DFT results

[r²SCAN+U] V2MnRaK2O8 [No. 164]: energy above hull = 0.0 meV/atom, density = 4.60 g/cm³, formation energy with spin-orbit coupling = -2.591 eV/atom
[r2SCAN] Ni5Co4 [No. 139], (100)-oriented surface, 14.7 Å thick layer: calculated band gap = 0.0 eV
[r2SCAN] MoGa3 [C2/m]: resistivity times mean free path along worst axis = 898 ×10⁻¹⁶ Ω m²
[r2SCAN] Ga2CuPdY [No. 119]: electrons per atom (filled shells, Y 4d) = 1.9, band centre from the Fermi level (filled shells, Y 4d) = -2.28 eV, electrons per atom (filled shells, Pd 4d) = 9.3, band centre from the Fermi level (filled shells, Pd 4d) = -3.50 eV, electrons per atom (filled shells, Cu 3d) = 9.7, band centre from the Fermi level (filled shells, Cu 3d) = -3.17 eV
[r²SCAN with HSE06 band edges] CaZrV2O8 [I-4m2], La on Ca's site, in the growth that favours it most (remark: further charges may be stable): formation energy with Fermi level at valence band top (charge +1) = -2.32 eV, formation energy with Fermi level at valence band top (charge 0) = 1.20 eV
[r2SCAN] PuPtCdO6 [No. 163]: sizes of spin moments (with spin-orbit coupling, Pu) = 1.98 μB
[r²SCAN+rVV10] PbGa2Te [No. 122]: shear modulus = 22 GPa, Young's modulus = 56 GPa
[r2SCAN] CuCa3Si3 [No. 12]: resistivity times mean free path along worst axis = 87.5 ×10⁻¹⁶ Ω m²
[r²SCAN+rVV10] Sc2Sr3O6 [No. 167], (10-14)-oriented surface (remark: about 1.2 eV more on a face of like energy): surface semilocal ionisation energy = 4.13 eV, surface semilocal electron affinity = 0.10 eV
[HSE06 + spin-orbit coupling] Ni3Hf [No. 166]: undoped Seebeck coefficient with scattering by density of states (300 K) = 52 μV/K, undoped Seebeck coefficient with scattering by density of states (600 K) = 108 μV/K, undoped Seebeck coefficient with scattering by density of states (900 K) = 109 μV/K
[r²SCAN+rVV10 shifted to the HSE06 gap] NpInTl2I6 [No. 146]: refractive index at long wavelengths = 2.10, electronic permittivity = 4.42, refractive index at 589 nm = 2.19, birefringence at long wavelengths = 0.028, birefringence at 589 nm = 0.028, Abbe number = 16
[r²SCAN with HSE06 band edges] Bi3TeO9B [No. 173], Co on the Te site (remark: further charges may be stable): transition level below conduction band (+3/+2) = 3.83 eV, transition level above valence band (+2/+1) = 0.55 eV, transition level below conduction band (+2/+1) = 3.48 eV, transition level above valence band (+1/-1) = 0.84 eV, transition level below conduction band (+1/-1) = 3.19 eV
[r2SCAN] Mg8Pd2In [C2/m]: shear modulus = 26.3 GPa, Young's modulus = 67.8 GPa, Poisson ratio = 0.29, density = 3.98 g/cm³, hydrostatic bulk modulus = 51.9 GPa, universal anisotropy index = 0.92
[PBEsol] GaAlBaSe4 [No. 40], +3% [001] uniaxial strain: lowest optical phonon at the zone centre (negative if imaginary) = 35.11 cm⁻¹, mean electronic relative permittivity = 5.860, long-wavelength refractive index (mean over directions) = 2.421
[r2SCAN] Cu2YLa [No. 38]: elastic constant (C44) = 5.2 GPa, elastic constant (C55) = 26.7 GPa, elastic constant (C66) = 25.1 GPa
[r2SCAN] LaMg2Ag4 [I4/mmm]: shear modulus = 26 GPa, Young's modulus = 69 GPa
[r2SCAN] Au3CoTi8 [No. 123]: volume = 16 Å³ per atom
[HSE06] Y2Si2O7 [Fd-3m], +1% uniaxial strain along [110], other dimensions held: calculated smallest direct gap = 6.747 eV
[r2SCAN] NiFeGe [No. 194]: nearest neighbours (Ni–Ge) = 2.35 Å, nearest neighbours (Fe–Fe) = 2.54 Å
[r2SCAN] PdTc3 [No. 194]: unscreened plasma energy of free electrons = 5.58 eV, least unscreened plasma energy over polarisations = 5.07 eV, lowest plasmon = 10.16 eV, sunlight absorbed by an opaque piece = 33 %, daylight through a 10 nm film = 7 %, width of hyperbolic range = 0.00 eV
[r2SCAN] Cu3Ag [P4/mmm] (remark: metallic, and in good metals electrons carry most of the heat): bulk over shear modulus = 3.64, longitudinal sound speed = 4.49 km/s, transverse sound speed = 2.02 km/s, mean sound speed = 2.27 km/s, Debye temperature = 288 K, minimum lattice thermal conductivity = 0.86 W/(m K)
[r²SCAN+rVV10] Ta6BaCsCl18 [No. 163]: energy above hull = 0.0 meV/atom, cohesive energy = 4.79 eV/atom, density = 5.05 g/cm³, formation energy with spin-orbit coupling = -1.836 eV/atom
[Boltzmann equation in r²SCAN] SnSe2 [No. 227]: share of the lattice thermal conductivity that is tunnelling between modes at 300 K by the Boltzmann equation in r2SCAN = 6.03 %, ratio of the best direction's lattice thermal conductivity to the worst's at 300 K by the Boltzmann equation in r2SCAN = 1.00, lattice thermal conductivity in its worst direction at 300 K by the Boltzmann equation in r2SCAN = 3.68 W/(m K), mean width of the phonons, as a share of their frequency, at 300 K by the Boltzmann equation in r2SCAN = 1.67 %, mean lattice thermal conductivity in r2SCAN at 300 K = 3.68 W/(m K) [experiment: SnSe2 (P-3m1): thermal conductivity 6.9 W/(m K) (single crystal, in the basal plane, 300 K, laser flash)]
[r2SCAN] LaCa [No. 129]: bulk modulus = 20 GPa